Computed values

WC run on Pt5Re (Cmmm, no. 65) finished: calculated band gap = 0.00 eV
HSEsol run on bunsenite (nickel oxide) finished: calculated least direct gap = 4.87 eV; vs lab value: NiO (R-3m): band gap 4.0 eV (powder, O K-edge x-ray emission and absorption)
r2SCAN-L run on GaZr2 (P6_3/mmc, no. 194), (10-10) facet, 4.2 Å thick layer (remark: doubtful: it includes the strain energy of another functional's geometry) finished: surface energy = 1.83 J/m2
DFT (r2SCAN) run on NiS8Zr4 (C2/m, no. 12) finished: formation energy = -1.65 eV/atom
hybrid DFT (HSE06) run on Cd2P4SiSn (I-4, no. 82), O_P defect finished: transition level above valence band (+1/-1) = 1.08 eV, transition level below conduction band (+1/-1) = 0.87 eV
r2SCANh run on AuCdCsS2 (Cmme, no. 67), at the r2SCAN+rVV10 geometry finished: calculated band gap = 3.16 eV; vs lab value: AuCdCsS2 (orthorhombic): band gap 3.06 eV
DFT (r2SCAN) run on GeO8RuY2 (C2, no. 5) finished: energy above hull = 18 meV/atom, cohesive energy = 5.87 eV/atom, density = 5.62 g/cm³
HSE06, as a correction to r2SCAN+rVV10 run on diindium pentatelluride (Cc, no. 9), (001) facet finished: surface ionisation energy by HSE06 at the most stable face = 5.16 eV, surface electron affinity by HSE06 = 3.74 eV
PBEsol+D3(BJ) run on MgZnCd2Te4 (Cm), +3% biaxial strain in the (010) plane finished: calculated band gap = 0.67 eV
r2SCAN+rVV10 with HSE06 band edges run on P-4m2 AlInAs2(112) [zincblende (110)]/Pmc2_1 InGaN2(100) [wurtzite (11-20)] junction finished: valence offset (film less substrate) = 0.990 eV, conduction offset (film less substrate) = 0.793 eV
HSE06 + spin-orbit coupling run on BaZr4(PO4)6 (R-3), holes (remark: The holes are so heavy that they may hop rather than move in bands, which the calculation assumes) finished: Seebeck coefficient at 300 K (doping 1e+18 per cm³) = 776 μV/K, Seebeck coefficient at 300 K (doping 1e+19 per cm³) = 578 μV/K, Seebeck coefficient at 300 K (doping 1e+20 per cm³) = 379 μV/K, Seebeck coefficient at 300 K (doping 1e+21 per cm³) = 182 μV/K
vdW-DF run on SrCuMnGe2 (I-4m2) (remark: doubtful: it includes the strain energy of another functional's geometry) finished: formation energy = -0.31 eV/atom
DFT (PBEsol) run on FePtPdMn (I-4m2) (remark: not the ground state) finished: formation energy = -0.11 eV/atom
DFT (r2SCAN) run on CsO8Tl5 (C2/m, no. 12) finished: hole mass (at 7° from the normal to the bc plane) = 2.7 m_e, hole mass (along b) = 4.7 m_e, hole mass (at 7° from c) = 7.5 m_e
r2SCAN+rVV10 with HSE06 band edges run on Pnma CaZrO3(010) contacted by Pm-3m TiIr3(110), lattice match 2 (remark: this method failed a lab check: a barrier's change between two metals on one substrate) finished: electron barrier = 1.99 eV, hole barrier = 3.64 eV
r2SCAN+rVV10 run on VS2 contact to monolayer InSe finished: unrelaxed work of separation = 0.258 J/m², spacing = 3.316 Å, work function of the contact = 5.677 eV, change of vacuum level on adding the sheet = -0.258 eV